tetragonal AgCu₃ (space group I4/mmm) / HSE06 hybrid DFT / density of states N(E) averaged over approximately EF ± 0.2 eV 0.232 states/eV per atom / mean Fermi velocity ⟨vF⟩ 13.80 10⁵ m/s
Fe5Pb (space group P-3m1), spins ferromagnetic / r2SCAN meta-GGA / density of states N(E) averaged over approximately EF ± 0.2 eV 0.507 states/eV per atom / spin polarisation near the Fermi level -32.13 % / maximum site-projected spin moment 2.913 μ_B
trigonal Cd₃Ni₂ (space group P3̄m1), in the unit cell of Pd₂Cd₃ / r2SCAN+rVV10 / density of states N(E) averaged over approximately EF ± 0.2 eV 0.613 states/eV per atom
rhombohedral VZrRuN₂ (space group R3m), in the unit cell of RuZrNbN₂ / DFT (PBEsol) / density of states N(E) averaged over approximately EF ± 0.2 eV 0.673 states/eV per atom / spin polarisation near the Fermi level 6.07 % / maximum site-projected spin moment 0.924 μ_B
tetragonal ordered Fe₃Sn₀.₅Ge₀.₅ (space group P4/mmm) / LAK / density of states N(E) averaged over approximately EF ± 0.2 eV 0.360 states/eV per atom / spin polarisation near the Fermi level -19.00 % / maximum site-projected spin moment 2.861 μ_B
ScTaB4 (space group Immm) / MS0 / density of states N(E) averaged over approximately EF ± 0.2 eV 0.127 states/eV per atom
PtSc, (110)-oriented slab, t ≈ 14 Å, outermost Pt atoms replaced with Ni / r2SCAN meta-GGA / density of states N(E) averaged over approximately EF ± 0.2 eV 0.596 states/eV per atom
rhombohedral Ga₃InBSb₅ (space group R3m) / DFT (PBEsol) / density of states N(E) averaged over approximately EF ± 0.2 eV 0.073 states/eV per atom
monoclinic PtCoSi₂(0 0 1) surface (space group P2₁), slab thickness = 9.4 Å / DFT (PBEsol) / density of states N(E) averaged over approximately EF ± 0.2 eV 0.586 states/eV per atom
TaNi2Al (space group P4/mmm) / r2SCAN+rVV10 / density of states N(E) averaged over approximately EF ± 0.2 eV 0.674 states/eV per atom
trigonal Sc₃C₂ (space group P3̄m1) / HSE06 hybrid DFT / density of states N(E) averaged over approximately EF ± 0.2 eV 0.217 states/eV per atom / VRH shear modulus G 37.10 GPa / polycrystalline Young's modulus (Hill) 95.37 GPa / elastic stiffness constant C11 228.1 GPa / elastic stiffness constant C12 64.10 GPa / elastic stiffness constant C13 18.70 GPa
Heusler Co₂MnGe / DFT-LDA / density of states N(E) averaged over approximately EF ± 0.2 eV 0.349 states/eV per atom / mean Fermi velocity ⟨vF⟩ 4.670 10⁵ m/s / spin polarisation near the Fermi level 84.48 % / maximum site-projected spin moment 2.876 μ_B; vs observed: ordered moment 3.25 μB (for Mn, XMCD)
NbWS3Te (space group P3m1) / AM05+SOC / density of states N(E) averaged over approximately EF ± 0.2 eV 0.547 states/eV per atom
tetragonal Pd₅NbSi (space group P4/mmm) / DFT (PBEsol) / density of states N(E) averaged over approximately EF ± 0.2 eV 0.828 states/eV per atom / VRH shear modulus G 63.80 GPa / polycrystalline Young's modulus (Hill) 173.5 GPa / elastic stiffness constant C11 269.7 GPa / elastic stiffness constant C12 191.6 GPa / elastic stiffness constant C13 158.7 GPa
LaNiPdAs2 (space group I-4m2), +1% biaxial strain in the (110) plane / r2SCAN meta-GGA / density of states N(E) averaged over approximately EF ± 0.2 eV 0.384 states/eV per atom / elastic strain energy 1.655 meV per atom / mean in-plane stress (negative in compression) 1.380 GPa
trigonal RuZr₂ (space group P3̄m1), in the unit cell of Ta₂Ru / r2SCAN meta-GGA / density of states N(E) averaged over approximately EF ± 0.2 eV 1.032 states/eV per atom